[optB86b-vdW] bismuthinite (Bi2S3), sheared by +2.4% between the [010] and [100] axes: calculated minimum direct energy gap = 1.425 eV; vs measured: Bi2S3 (Pnma): smallest direct gap = 1.7 eV (electrodeposited film)
[HSE06 hybrid DFT] ZrSeH2 (R3m): calculated minimum direct energy gap = 1.107 eV
[MVS] In2PSb (Pmc21): calculated minimum direct energy gap = 1.131 eV
[r2SCAN+D3(BJ)-ATM] Be3CdSe6Zn2 (P3m1, trigonal): calculated minimum direct energy gap = 1.899 eV
[HSE06 hybrid DFT] AsGa2InSb2 (Imm2, orthorhombic), (100) facet, 8.6 Å thick film: calculated minimum direct energy gap = 1.466 eV
[HSE06+D3] γ′-GaSe (R-3m, rhombohedral), (0001) in-plane biaxial strain of -4.5%, no out-of-plane cell relaxation: calculated minimum direct energy gap = 2.850 eV, E_strained − E_unstrained = 42.64 meV atom⁻¹, half-trace of the in-plane stress tensor (compression negative) = -6.590 GPa; vs measured: unstrained GaSe (ε, P-6m2): smallest direct gap = 2.03 eV (single crystal, optical absorption)
[evGW@r2SCAN] rock-salt PbSe, sheared by +2.25% between the [110] and [001] axes: calculated minimum direct energy gap = 0.829 eV; vs measured: unstrained PbSe (rocksalt, Fm-3m): smallest direct gap = 0.29 eV (300 K, direct)
[DFT-LDA] Ag3AsK3Sb (R3m, rhombohedral), under an applied pressure of 3 GPa: calculated minimum direct energy gap = 0.971 eV
[TM] As3SbTe6 (P2_1/m, monoclinic): calculated minimum direct energy gap = 0.550 eV
[SG4] CdMg2S4Sn (R3m, rhombohedral), keeping the Mg2CdZnS4 lattice: calculated minimum direct energy gap = 1.400 eV
[HSE06 hybrid DFT] CGa2O (P-4m2, tetragonal), keeping the Al2CO lattice: calculated minimum direct energy gap = 2.162 eV
[GW (G0W0 from r2SCAN)] HOSeY (P2_1/m, monoclinic): calculated minimum direct energy gap = 4.369 eV
[GW (G0W0 from PBE)] CaH3Rb (Pm-3m, cubic): calculated minimum direct energy gap = 5.848 eV
[SCAN+rVV10] As2S5 (Fdd2): calculated minimum direct energy gap = 2.527 eV
[WC] CuNbO3 (P21/c), -1% biaxial strain in the (001) plane: calculated minimum direct energy gap = 0.769 eV; vs measured: unstrained CuNbO3 (C2/m): smallest direct gap = 2.09 eV (powder, diffuse reflectance)
[HSE06 hybrid DFT] CaCoH6Li (F-43m, cubic): calculated minimum direct energy gap = 4.504 eV